Within r2SCAN+U+rVV10, Cs3KMn2Cl8 (#164) is found to have a mean electron effective mass of 0.58 electron masses.
Within r2SCAN+rVV10 with HSE06 band edges, Mg on Al's site in Ag2Al2Te3Se (C2) is found to have a transition level above valence band (0/-1) of 0.06 eV and a transition level below conduction band (0/-1) of 2.00 eV.
La5ZnSi2 (#140) was studied in DFT-r2SCAN, where its field gradient Vzz (Si) equals 2.36 ×10²¹ V/m² and its field gradient's asymmetry (Si) equals 0.26.
Sb on F's site in MgF2 (Pa-3) was studied in r2SCAN, against HSE06's band edges, where its defect's donor level, below the conduction-band bottom equals 2.84 eV, its defect's acceptor level, above the valence-band top equals 7.13 eV and its defect's deepest level, from the nearer band edge equals 4.30 eV.
B1 TaC was studied in AM05, where its density of states within about 0.2 eV of the Fermi level equals 0.309 states/eV per atom and its mean Fermi velocity equals 9.700 10⁵ m/s.
Within DFT-r2SCAN, α-LiNbWO6 is found to have a shear modulus of 66.6 GPa, a Young's modulus of 168 GPa, a Poisson ratio of 0.26, a density of 6.20 g/cm³, a hydrostatic bulk modulus of 113 GPa and a universal anisotropy index of 1.7.
W3MoTe8 (#187) was studied in MN12-SX, where its calculated smallest direct gap equals 1.204 eV.
Within r2SCAN+U, KV3Si2O9 (P63/mmc) (temperature: 300) (remark: without scattering by spins) is found to have a lattice thermal conductivity in its best direction at 300 K by the Boltzmann equation in r2SCAN+U of 9.65 W/(m K), a mean lattice thermal conductivity with one isotope of each element at 300 K by the Boltzmann equation in r2SCAN+U of 9.10 W/(m K), a lattice thermal conductivity along a at 300 K by the Boltzmann equation in r2SCAN+U of 9.65 W/(m K), a lattice thermal conductivity along b at 300 K by the Boltzmann equation in r2SCAN+U of 9.65 W/(m K) and a lattice thermal conductivity along c at 300 K by the Boltzmann equation in r2SCAN+U of 7.55 W/(m K).
The 193Ir Mössbauer resonance in 9R polytype of BaIrO3 (#166) was studied in DFT-r2SCAN, where its mean isomer shift against Ir metal equals -1.06 mm/s.
Within DFT-PBEsol, Ni4Pt4Cu (#139) (+3% (110) biaxial strain, out-of-plane dimension fixed) is found to have a density of states within about 0.2 eV of the Fermi level of 1.709 states/eV per atom, a spin polarisation near the Fermi level of -59.04 %, a largest spin moment on one atom of 0.687 μB, an energy relative to the unstrained cell of 32.90 meV/atom and a mean in-plane stress, positive in tension of 12.79 GPa.
antiperovskite Ca3BiN (Pm-3m) (at 600 K) was studied in DFT-r2SCAN, where its cubic forces at classical thermal displacements percent of harmonic equals 19, its four phonon percent of heat carrying phonons scattering equals 14 and its tunnelling percent of conductivity equals 11.
Within DFT-r2SCAN, TiNbFe4 (#164) is found to have a site moments (Ti) of -1.03 μB and a site moments (Nb) of -0.23 μB.
SrSb2F12 (P-1) was studied in r2SCAN+rVV10, where its mean phonon frequency (Sr) equals 108 cm-1, its mean phonon frequency (Sb) equals 246 cm-1 and its mean phonon frequency (F) equals 328 cm-1.
H migration by the interstitial mechanism in Al2O3 (C2/m) (θ-phase, charge +1) was studied in DFT-HSE06, where its migration barrier (along [0 1 0]) equals 0.34 eV.
Within DFT-r2SCAN, CaLa2AlO (#123) is found to have a volume of 24.6 Å³ per atom.
BaSr2Te3 (#164) was studied in r2SCAN with spin–orbit coupling, where its undoped conductivity over relaxation time (a, 900 K) equals 0.00016 ×10¹⁸ per Ω m s and its undoped conductivity over relaxation time (c, 900 K) equals 0.00015 ×10¹⁸ per Ω m s.
Within DFT-r2SCAN, LiZrPd (#129) is found to have a mean Bader charge (Li) of 0.85 e, a mean Bader charge (Zr) of 0.95 e and a mean Bader charge (Pd) of -1.71 e.
Within DFT-r2SCAN, YTh3O8 (#12) is found to have an energy above hull of 74 meV/atom, a cohesive energy of 7.60 eV/atom, a density of 8.83 g/cm³ and a formation energy with spin-orbit coupling of -3.879 eV/atom.
Within DFT-r2SCAN, Rb2CuBrF6 (I4/mmm) is found to have an electrons per atom (filled shells, Rb 4p) of 6.0, a band centre from the valence band top (filled shells, Rb 4p) of -8.83 eV, an electrons per atom (filled shells, Cu 3d) of 8.9, a band centre from the valence band top (filled shells, Cu 3d) of -2.54 eV, an electrons per atom (filled shells, Br 4p) of 4.4 and a band centre from the valence band top (filled shells, Br 4p) of -1.55 eV.
C15H11FO (#2) was studied in r2SCAN+rVV10, where its formation energy equals -0.12 eV per atom.
X2-Y2SiO5 (#15) was studied in revPBE+D3, where its lattice constant a equals 14.432 Å, its lattice constant b equals 6.743 Å, its lattice constant c equals 10.415 Å and its cell angle β equals 122.11 degrees. In the lab, it shows a = 14.406, b = 6.728, c = 10.421 Å (diffraction, on the paper's own axes).
Within AMSET without the carriers' screening of phonons (r2SCAN's bands fitted to HSE06's, with spin-orbit coupling), alpha-Zn3V2O8 is found to have a share of polar phonons in the pure crystal's scattering of electrons at 900 K of 99 %, a ratio of the best axis's peak power factor with electrons at 900 K by AMSET to the worst axis's at that doping of 3.3, a peak power factor with electrons at 900 K by AMSET along the best axis of 1.9 μW/(cm K²), a conductivity with 10¹⁹ electrons per cm³ at 900 K by AMSET of 0.00 S/cm and a mobility with 10¹⁹ electrons per cm³ at 900 K by AMSET of 0.0 cm²/(V s).
Cu5RhBr12 (#12) was studied in r2SCAN+U+rVV10, where its plasma frequency equals 0.43 eV, its rms Fermi velocity equals 1.15 ×10⁵ m/s, its resistivity times mean free path equals 338 ×10⁻¹⁶ Ω m², its lowest plasma frequency equals 0.17 eV, its highest plasma frequency equals 0.70 eV and its resistivity times mean free path along best axis equals 144 ×10⁻¹⁶ Ω m².
Within DFT-r2SCAN, Li2CuW2O8 (#2) is found to have an electron density of states mass of 10 m_e, an effective density of conduction states at 300 K of 8.4e+20 per cm³, a distance to the next conduction band of its spin of 1.69 eV, a hole mass of 3.9 m_e, a hole density of states mass of 6.2 m_e and an effective density of valence states at 300 K of 3.8e+20 per cm³.